Benchmark for B1 NaF

C44
- lab: 28 GPa (300 K)
- lab: 28.22 GPa
- lab: 28.1 GPa (rocksalt)
- calculated, PBEsol: 26.87 GPa
- calculated, r2SCANh: 29.4 GPa
- calculated, PBE: 26.65 GPa
- calculated, optB86b-vdW: 27.3 GPa
- calculated, r2SCAN+D3: 29 GPa
- calculated, HSE06+D3: 28.9 GPa
- calculated, MACE-MPA-0+D3(BJ) (machine-learned potential): 21.5 GPa
- calculated, MACE-MPA-0 (machine-learned potential): 27.78 GPa
- calculated, LDA: 28.32 GPa
- calculated, optB88-vdW: 27.38 GPa
- calculated, PBE0: 28.8 GPa
- calculated, BEEF-vdW: 30 GPa
- calculated, r2SCAN: 28.9 GPa
- calculated, HSE06: 28.8 GPa

LO phonon
- lab: 414 cm⁻¹ (infrared reflectivity oscillator fit)
- lab: 419 cm⁻¹ (NaCl structure, 298 K, IR reflectivity analysis)
- lab: 420 cm⁻¹ (rock salt)
- calculated, PBE+D3: 409 cm⁻¹
- calculated, HSEsol: 419 cm⁻¹
- calculated, PBE: 389 cm⁻¹
- calculated, r2SCAN: 420 cm⁻¹
- calculated, HSE06: 410 cm⁻¹
- calculated, PBE0: 410 cm⁻¹
- calculated, RPBE: 371 cm⁻¹
- calculated, r2SCAN+D4: 423 cm⁻¹
- calculated, revPBE+D3: 407 cm⁻¹
- calculated, BLYP: 388 cm⁻¹
- calculated, LDA: 428 cm⁻¹
- calculated, r2SCAN+D3: 430 cm⁻¹
- calculated, PBEsol: 401 cm⁻¹
- calculated, r2SCAN+rVV10: 428 cm⁻¹